Simulation summary

We ran DFT (PBEsol) on ordered Cd0.75Hg0.25S0.75Se0.25 [P4/mmm] and found that its R at 589 nm is 32.89 %, its refractive index at a wavelength of 589 nm is 3.641, its refractive index at a wavelength of 193 nm is 1.263 and its extinction coefficient κ (λ = 193 nm) is 1.853.
When Hg2SnSe4 [I-4] (at 300 K) is calculated with r2SCAN+rVV10, the cubic-to-harmonic force ratio in percent at classical thermal displacements is 22, the percentage contribution of four-phonon processes to the scattering of heat-carrying phonons is 21 and the coherence contribution to lattice thermal conductivity in percent is 7.
When NaSr3BiO6 [R-3c] is calculated with hybrid DFT (HSE06), the electronic part of the relative permittivity (εel) is 3.52, the refractive index is 1.88, the n_max − n_min is 0.035, the normal-incidence reflectivity from ε∞ is 0.093 and the electronic polarizability is 18.3 Å³ per formula unit.
When In2Al2BP5 [Cm] is calculated with SCAN+rVV10, the reciprocal of the direction-averaged inverse hole effective mass is 0.270 m_e.
We ran hybrid DFT (HSE06) on Rb4CuCo2O7 [P-1] and found that its theoretical Eg is 2.82 eV.
We ran r2SCAN with spin–orbit coupling on electrons in Sn2GeF8 [C2/m] and found that its Seebeck coefficient at 600 K and a carrier concentration of 1e+18 cm⁻³ is -721 μV K⁻¹, its Seebeck coefficient at 600 K and a carrier concentration of 1e+19 cm⁻³ is -523 μV K⁻¹, its Seebeck coefficient at 600 K and a carrier concentration of 1e+20 cm⁻³ is -327 μV K⁻¹ and its Seebeck coefficient at 600 K and a carrier concentration of 1e+21 cm⁻³ is -142 μV K⁻¹.
When MgMnSnCl6 [P-31c] is calculated with r2SCAN+U+rVV10, the dNN(Mg–Cl) is 2.50 Å, the dNN(Mn–Cl) is 2.53 Å and the dNN(Sn–Cl) is 2.85 Å.
We ran r2SCAN with HSE06 band edges on H at an interstitial site in α-gallium phosphate [P3121] and found that its (−/+) CTL above the VBM is 4.45 eV and its (−/+) CTL below the CBM is 2.23 eV.
When RhZn3Ga [P213] is calculated with DFT (r2SCAN), the small-sphere absorption in water over the 400–700 nm range is 12 μm²/μm³ and the small-sphere absorption in water over the 700–1350 nm range is 4.4 μm²/μm³.
We ran r2SCANh on ordered Hf0.5Zr0.5S1.25Se0.75 [Pm] (+3% shear strain between [100] and [010]) and found that its theoretical Eg is 1.23 eV.
When TlZnRuCl6 [P312] is calculated with r2SCAN+rVV10, the density of states effective mass for electrons is 6.4 m_e, the Nc at 300 K is 4.1e+20 per cm³, the energy offset of the next same-spin conduction band is 1.21 eV, the mh* is 9.4 m_e, the effective hole mass for density of states calculations is 7.8 m_e and the valence band effective density of states Nv at 300 K is 5.5e+20 per cm³.
When an O dopant on a P site in MgSnAsP [I212121] is calculated with r2SCAN+rVV10 with HSE06 band edges, the 0–0 transition energy for hole capture starting from charge state -1 is 0.93 eV, the dFC (hole capture, initial charge state -1) is 0.39 eV, the ⟨ħω⟩ (h⁺ capture, initial q = -1) is 22 meV, the Huang–Rhys factor S (lower bound, hole capture, q = -1) is 17.6, the classical nonradiative hole-trapping barrier (defect charge -1 before capture) is 0.19 eV and the PL band maximum ħω_max for radiative capture of a VBM hole in charge state -1 is 0.54 eV.
When ordered PdIn0.2Al0.8 [P4/mmm] is calculated with DFT (r2SCAN), the plasma energy is 7.29 eV, the RMS Fermi velocity is 10.2 ×10⁵ m/s, the ρλ is 9.62 ×10⁻¹⁶ Ω m², the lowest Drude plasma frequency is 6.47 eV, the maximum Drude plasma frequency is 7.67 eV and the ρλ along the most favorable axis is 8.73 ×10⁻¹⁶ Ω m².
When RbEuS2 [R-3m] is calculated with r2SCAN+rVV10, the bare Drude plasma energy is 1.22 eV, the lowest of the three principal unscreened plasma energies is 0.33 eV, the lowest plasmon energy ħω_pl is 9.44 eV, the solar absorptance of an opaque sample is 85 %, the daylight transmittance of a 10 nm film is 86 % and the width of the hyperbolic frequency range is 0.15 eV.
We ran r2SCAN+rVV10 shifted to the HSE06 gap on ordered Cs0.5Li0.5TlBr4 [R32] and found that its refractive index extrapolated to infinite wavelength is 2.00, its electronic part of the relative permittivity (εel) is 3.99, its refractive index at a wavelength of 589 nm is 2.13, its birefringence Δn at long wavelengths is 0.076, its refractive-index anisotropy at 589 nm is 0.116 and its Abbe number Vd is 7.5.
We ran DFT (r2SCAN) on ZrRuGa5 [P4/mmm] and found that its ε″ (interband, 3 eV) is 15 and its ε″ (interband, 5 eV) is 11.
When Rh3GaAl2 [P4/mmm] is calculated with DFT (r2SCAN) (remark: metallic, and in good metals electrons carry most of the heat), the Pugh ratio (K/G) is 2.08, the longitudinal sound velocity vL is 6.27 km/s, the speed of sound (transverse waves) is 3.39 km/s, the mean sound speed is 3.79 km/s, the Debye temperature is 476 K and the lower limit of lattice thermal conductivity is 1.3 W/m-K.
We ran r2SCAN with spin–orbit coupling on ScCrPt4Ga2 [P4/mmm] and found that its orbital moment of Pt for a-axis magnetisation is -0.005 μB.
We ran DFT (r2SCAN) on SmMg2H7(001) [P41212] (H termination above a half-occupied layer of H, Mg and SmH3, from the bulk band edges) (remark: 4f levels left out) and found that its E_vac − E_VBM is 6.04 eV.
When TiSeS [P2/m] is calculated with r2SCAN+rVV10, the plasma energy is 1.11 eV, the RMS Fermi velocity is 3.30 ×10⁵ m/s, the ρλ is 149 ×10⁻¹⁶ Ω m², the lowest Drude plasma frequency is 0.44 eV, the maximum Drude plasma frequency is 1.38 eV and the ρλ along the most favorable axis is 107 ×10⁻¹⁶ Ω m².
When lanthanum ditelluride [Pma2] is calculated with HSE06 with spin–orbit coupling, the Seebeck coefficient at zero doping and T = 300 K is 131 μV K⁻¹, the Seebeck coefficient at zero doping and T = 600 K is 106 μV K⁻¹ and the Seebeck coefficient at zero doping and T = 900 K is 94 μV K⁻¹.
When C15H10ClNO [P-1] is calculated with r2SCAN+rVV10, the energy above the convex hull is 298 meV per atom, the cohesive energy per atom is 5.30 eV atom⁻¹ and the crystallographic density Dx is 1.52 g/cm^3.
We ran r2SCAN+rVV10 with HSE06 band edges on cubic Nb3Sn (110)/cubic BP (110) (remark: this method failed a lab check: a barrier's change between two metals on one substrate) and found that its Schottky barrier to the conduction band is 0.58 eV and its Schottky barrier to the valence band is 1.37 eV.
We ran DFT (r2SCAN) on tetrapalladium sulfide [P-421c] (remark: without LO-TO splitting) and found that its highest phonon wavenumber at q = 0 (without LO–TO splitting) is 315 cm^-1.
When Rb2CaMnF6 [Fm-3m] is calculated with r2SCAN+U, the dNN(Mn–F) is 2.12 Å, the dNN(Ca–F) is 2.23 Å and the dNN(Rb–F) is 3.07 Å.
We ran DFT (r2SCAN) on ordered Cd0.5Zn0.5O [Cm] and found that its K0 is 133 GPa.
We ran DFT (r2SCAN) on FeCo3Ge [Cmcm] and found that its rigidity modulus is 97 GPa and its elastic modulus is 249 GPa.
We ran DFT (r2SCAN) on YSc5In3 [P63/mcm] and found that its electric field gradient Vzz at Y is 0.26 ×10²¹ V/m², its η of the EFG at Y is 0.00, its electric field gradient Vzz at In is -4.05 ×10²¹ V/m², its η of the EFG at In is 0.96, its size of the In NMR quadrupolar coupling CQ is 75.5 MHz and its highest nuclear quadrupole resonance frequency of indium is 11.6 MHz.
When rhombohedral Bi2Te3 (0001) on top of orthorhombic Bi2O2S (110) is calculated with r2SCAN+rVV10, the work of separation (WoS) is 0.28 J/m², the minimum distance across the interface d_min is 3.24 Å and the potential step due to the interface dipole is 0.04 eV.
When a Ta dopant on a Ti site in LiTiF5 [C2/c] (in the growth that favours it most) is calculated with r2SCAN with HSE06 band edges (remark: further charges may be stable), the defect formation energy at the valence band maximum (q = +1) is -4.20 eV and the defect formation energy at the valence band maximum (q = 0) is 0.39 eV.
We ran DFT (r2SCAN) on NaBaBO3 [C2/m] and found that its volume is 13.5 A^3/atom. Experiment gives NaBaBO3 (C2/m) a volume of 13.52 Å³/atom (296 K, diffraction).
When Cs2KAlSb2 [Ibam] is calculated with r2SCAN with spin–orbit coupling, the energy separation of the spin-split valence bands is 0.00 meV, the valence-band spin-splitting strength αv is 0.00 eV Å, the SOC-induced conduction-band spin splitting is 0.00 meV and the spin-splitting coefficient α for conduction electrons is 0.00 eV Å.